When orthorhombic Rh3Zn2Al (Cmmm, #65) is calculated with r2SCAN meta-GGA, the E_form is -0.73 eV atom⁻¹.

We ran r2SCAN+rVV10 with HSE06 band edges on a missing P atom (v(P)) in trigonal BaMg2P2 (P-3m1, #164) (remark: further charges may be stable) and found that its zero-phonon energy for electron capture at a centre of charge +2 is 1.17 eV, its reorganization energy for electron capture by the q = +2 defect is 0.39 eV, its average phonon energy for electron capture in charge state +2 is 27 meV, its lower-bound Huang-Rhys factor for capture of an electron by the defect with charge +2 is 14.8, its classical barrier for nonradiative electron capture in the +2 charge state is 0.39 eV and its peak emission energy Eem for electron capture at charge +2 (if radiative) is 0.78 eV.

We ran r2SCAN meta-GGA on tetragonal ordered Ba0.5Sr0.5TiN2 (P4mm, #99) and found that its Sr quadrupolar coupling constant CQ (absolute value) is 48.2 MHz and its highest ν_NQR(Sr) is 8.03 MHz.

We ran r2SCAN+rVV10 on orthorhombic Sn2Se2S (Immm, #71) and found that its abs. cross section per particle volume (small sphere in water, 400–700 nm) is 12 μm²/μm³ and its abs. cross section per particle volume (small sphere in water, 700–1350 nm) is 8.3 μm²/μm³.

When monoclinic Ni2Rh2IrPt2 (C2/m, #12) is calculated with r2SCAN meta-GGA, the per-atom electron population of the occupied Ni(3d) states is 8.7, the centroid of the occupied Ni 3d PDOS (EF = 0) is -2.25 eV, the per-atom electron population of the occupied Rh(4d) states is 8.2, the centroid of the occupied Rh 4d PDOS (EF = 0) is -2.96 eV, the per-atom electron population of the occupied Ir(5d) states is 7.9 and the centroid of the occupied Ir 5d PDOS (EF = 0) is -3.49 eV.

We ran GFN1-xTB (tight binding) on In6NP5 (Pmm2) (remark: without LO-TO splitting) and found that its highest phonon wavenumber at q = 0 (without LO–TO splitting) is 405 cm⁻¹.

When trigonal DyErAg2O4 (P-3m1, #164) is calculated with r2SCAN meta-GGA (remark: 4f levels left out), the convex hull distance ΔE_hull is 2 meV/atom and the volumetric mass density is 7.80 g/cm3.

When monoclinic Li2BaGeSe3S (Cm, #8) is calculated with r2SCAN+rVV10, the avg. Bader vol. (Li) is 4.1 Å3, the avg. Bader vol. (Ba) is 26.8 Å3, the avg. Bader vol. (Ge) is 14.2 Å3, the avg. Bader vol. (Se) is 37.8 Å3 and the avg. Bader vol. (S) is 34.0 Å3.

We ran r2SCAN+rVV10 with HSE06 band edges on an As-for-Se substitution (As(Se)) in monoclinic SbSe2 (C2/m, #12) (site 4i at 0.39 0 0.93, in the growth that favours it most) and found that its formation energy (EF = Eg/2) is 0.84 eV.

We ran PBE0 on Heusler Ni2TiGa (Fm-3m) and found that its E_form is -0.57 eV atom⁻¹. Experiment gives it a formation enthalpy of -170 kJ/mol (298 K, direct reaction calorimetry).

We ran r2SCAN meta-GGA on hexagonal Ca3Ge5 (P-62m, #189) and found that its CIE L* is 74, its CIE a* is -3, its CIELAB b* is -2 and its C* is 3.

We ran r2SCAN meta-GGA on Zn2SeS (R3m) and found that its 298 K rms displacement ⟨u_c²⟩^(1/2) of zinc atoms is 0.107 Å, its Zn RMS displacement ⊥ c at 298 K is 0.108 Å, its 298 K rms displacement ⟨u_c²⟩^(1/2) of selenium atoms is 0.092 Å, its Se RMS displacement ⊥ c at 298 K is 0.095 Å, its 298 K rms displacement ⟨u_c²⟩^(1/2) of sulfur atoms is 0.093 Å and its S RMS displacement ⊥ c at 298 K is 0.093 Å.

We ran r2SCAN+rVV10 on tetragonal SrRhSi (P4/nmm, #129) and found that its NN Rh–Si separation is 2.37 Å and its NN Sr–Si separation is 3.24 Å.

We ran HSE06 hybrid DFT on Be on Ga's site next to Si on Ga's site in β-Ga2O3 (C2/m) (remark: shallow levels aren't counted) and found that its max. stable charge state is 1 e and its minimum stable defect charge q is 0 e.

When orthorhombic LaIr2In5 (Immm, #71) is calculated with r2SCAN meta-GGA, the CIE L* is 77, the CIE a* is -1, the CIELAB b* is 4 and the C* is 4.

When Au3PdIn (P3m1) is calculated with optB86b-vdW, the N(E) within ~0.4 eV of EF is 0.350 states/eV per atom.

We ran MACE-MPA-0 (machine-learned potential) on tetragonal Ti4IrPt (P4/mmm, #123) and found that its lowest optical-branch frequency at the BZ center (negative for an imaginary mode) is 82.69 cm⁻¹.

When monoclinic LiFe2Pd3Al6 (C2/m, #12) is calculated with r2SCAN meta-GGA, the E_form is -0.58 eV atom⁻¹.

When orthorhombic SrAgGa2Sn (Imm2, #44) is calculated with r2SCAN meta-GGA, the ρλ along the worst axis is 32.4 ×10⁻¹⁶ Ω m².

We ran r2SCAN+rVV10 on triclinic C30H30CoF6N6O2 (P-1, #2) and found that its convex hull distance ΔE_hull is 278 meV/atom, its cohesive energy (E_coh) is 4.89 eV atom⁻¹ and its volumetric mass density is 1.58 g/cm3.

We ran HSE06 + SOC on p-type transport in orthorhombic CaAu2GeSe4 (I222, #23) and found that its thermopower S with 1e+18 carriers/cm³ at 600 K is 523 μV K⁻¹, its thermopower S with 1e+19 carriers/cm³ at 600 K is 326 μV K⁻¹, its thermopower S with 1e+20 carriers/cm³ at 600 K is 143 μV K⁻¹ and its thermopower S with 1e+21 carriers/cm³ at 600 K is 35 μV K⁻¹.

We ran r2SCAN meta-GGA on tetragonal YMg2ZrAu4 (P4/mmm, #123) and found that its average Y Bader charge is 1.77 e, its average Mg Bader charge is 1.58 e, its average Zr Bader charge is 1.75 e and its average Au Bader charge is -1.67 e.

When orthorhombic SrGaAs (Pnma, #62) (at 300 K) is calculated with r2SCAN+rVV10, the upper cut-off frequency enclosing 50% of the integrated spectral thermal conductivity κ(ω) is 51 cm⁻¹ and the upper cut-off frequency enclosing 90% of the integrated spectral thermal conductivity κ(ω) is 123 cm⁻¹.

When orthorhombic ZrIrSi (Pnma, #62) is calculated with DFT (PBEsol) (remark: doubtful: the average over energy may be far from the value at the Fermi level itself, and can even change the other way), the N(E) within ~0.4 eV of EF is 0.532 states/eV per atom.

When triclinic Ir4Pt6Ni2CuAu3 (P1, #1) is calculated with MACE-MPA-0 (machine-learned potential) (remark: without LO-TO splitting), the highest phonon wavenumber at q = 0 (without LO–TO splitting) is 193 cm⁻¹.

We ran r2SCAN meta-GGA on monoclinic BiAuO2 (P2_1/m, #11) and found that its average volume per atom is 17.5 Å^3/atom.

We ran r2SCAN meta-GGA on La2Pt4ZnGe3 (P-4m2) and found that its bare conduction-electron plasma energy Ep is 3.94 eV, its minimum unscreened ħω_p over polarizations is 2.41 eV, its lowest plasmon energy is 13.15 eV, its −ε1/ε2 at 633 nm is 0.04, its total solar absorptance of an opaque surface is 43 % and its daylight transmittance of a 10 nm film is 35 %.

We ran r2SCAN meta-GGA on Y2IrGe2 (C2/m) and found that its incompressibility is 106 GPa.

When tetragonal FeCo5Zn2 (I4/mmm, #139) is calculated with DFT (PBEsol), the shear sound speed (polycrystalline) is 2.787 km/s and the elastic Debye temperature θD is 418.0 K.

When Mn2Co3Ga (Cmmm) is calculated with r2SCAN meta-GGA, the incompressibility is 165 GPa.

We ran GW (G0W0 from r2SCAN) on hexagonal molybdenum sulfoselenide (MoSeS) (P-6m2, #187) and found that its calculated energy band gap is 0.96 eV. When MoSeS (P3m1) is measured, the optical gap is 1.68 eV (film, 1 layer, photoluminescence).

When Rb4IrS4 (C2/m) (on the lattice of Cs4IrS4) is calculated with DFT (PBEsol), the incompressibility is 11 GPa.